With PET-OMAD-S (machine-learned potential), we obtain for triclinic Bi2S6SbSc (P1, no. 1) a V/N of 25.4 A^3/atom.

With r2SCAN meta-GGA, we obtain for orthorhombic La2O4 (Immm, no. 71) a mh* (∥ b) of 1.3 mₑ, a m*h,∥c of 2.0 mₑ and a hole effective mass along [100] of 2.5 mₑ.

Calculations on sellaite (magnesium fluoride) with first-order quasi-harmonic phonons in HSE06 (with r2SCAN's k-mesh correction) yield a HSE06 volume at room temperature including vibrational effects of 11.15 A^3/atom, a lattice thermal expansion coefficient (1/a)(da/dT) at room temperature using HSE06 of 9.6 ×10⁻⁶ K⁻¹, a coefficient of linear thermal expansion αb along b at room temperature calculated with the HSE06 hybrid functional of 9.6 ×10⁻⁶ K⁻¹, a thermal expansion coefficient along the c axis at room temperature (HSE06) of 13.8 ×10⁻⁶ K⁻¹, a proportion of the positive thermal expansion contribution cancelled by negative-Grüneisen phonons at room temperature in HSE06 of 5 % and a highest linear CTE in any direction at room temperature from HSE06 of 13.8 ×10⁻⁶ K⁻¹. In experiments on MgF2 (P42/mnm), the volume is 10.87 Å³/atom (diffraction), the linear thermal expansion coefficient is 8.9 10⁻⁶/K (in the basal plane) and the linear thermal expansion coefficient is 14 10⁻⁶/K (sellaite, along c, 310 K).

With r2SCAN with HSE06 band edges, we obtain for Ga vacancy in GaAl3N4 (Pmn21) a ZPL (e⁻ capture at q = -2) of 1.77 eV, a reorganisation energy λ for electron capture by a centre of charge -2 of 0.67 eV, a mean phonon energy Eph for capture of an electron by the -2 charge state of 80 meV, a lower bound on the HR factor for electron capture at charge -2 of 8.3, a classical NMP barrier (e⁻ capture, initial charge state -2) of 0.45 eV and a luminescence peak if a centre of charge -2 captures an electron radiatively of 1.10 eV.

Calculations on tetragonal Cu2Si2Tb (I4/mmm, no. 139) with r2SCAN meta-GGA yield an elastic constant C11 of 228 GPa, an elastic constant C12 of 57.6 GPa, an elastic constant C13 of 87.4 GPa, an elastic constant C33 of 217 GPa, an elastic constant C44 of 96.4 GPa and an elastic constant C66 of 70.1 GPa.

With r2SCAN meta-GGA, we obtain for Pr2Zn5Pb (Cmcm) a real part of the dielectric function at 633 nm of 1.4 and an imaginary part of the dielectric constant at a wavelength of 633 nm of 19.

With r2SCAN meta-GGA, we obtain for monoclinic gadolinium tantalate (P2/c, no. 13) a vibrational free energy at 50 K of 66 meV atom⁻¹, a vibrational free energy at 100 K of 64 meV atom⁻¹, a vibrational free energy at 200 K of 54 meV atom⁻¹, a vibrational free energy at 298 K of 37 meV atom⁻¹, a vibrational free energy at 600 K of -52 meV atom⁻¹ and a vibrational free energy at 1000 K of -226 meV atom⁻¹.

Calculations on monoclinic Hf3Sc2Zr2 (C2/m, no. 12) with r2SCAN meta-GGA yield a calculated band gap of 0.00 eV.

With B3LYP, we obtain for haydeeite (Cl2Cu3H6MgO6) a V/N of 11.4 A^3/atom. Experiment gives it a volume of 10.88 Å³/atom (293 K, diffraction).

With HSEsol, we obtain for orthorhombic B2FeRe (Amm2, no. 38) a magnetization M of 0.75 μB/atom.

Calculations on orthorhombic P4Pd4Zr3 (Immm, no. 71) with r2SCAN meta-GGA yield a R(450 nm) of 50 %, a R(550 nm) of 47 %, a R(633 nm) of 50 % and a R(650 nm) of 50 %.

Calculations on tetragonal Au3Ca2Ge4Zn (P-4m2, no. 115) with r2SCAN meta-GGA yield an E_form of -0.46 eV/atom.

With r2SCAN meta-GGA, we obtain for tetragonal Cu2Pd5Te (I4/mmm, no. 139) a Vzz(Cu) of 3.22 ×10²¹ V/m², an asymmetry parameter of the electric field gradient at Cu of 0.41, a Cu quadrupolar coupling constant CQ (absolute value) of 17.1 MHz, a highest Cu NQR frequency of 8.79 MHz, a Vzz(Te) of -6.76 ×10²¹ V/m² and an asymmetry parameter of the electric field gradient at Te of 0.00.

Calculations on orthorhombic AlIr4Mn3 (Pmmm, no. 47) with r2SCAN meta-GGA yield a Fermi-level DOS including spin-orbit effects of 0.47 per eV per atom and an E_coh (SOC) of 5.42 eV/atom.

With r2SCAN+rVV10 with HSE06 band edges, we obtain for HfSe2(0001) on top of CaF2(111), fit 2 a valence band discontinuity ΔEv (positive if higher in HfSe2) of 3.75 eV and a conduction band discontinuity ΔEc (positive if higher in HfSe2) of -4.74 eV.

With mBEEF, we obtain for Cs2BaSrSb2 (Pccm) (1 + 1 superlattice) a hole effective mass (harmonic mean over directions) of 1.158 mₑ.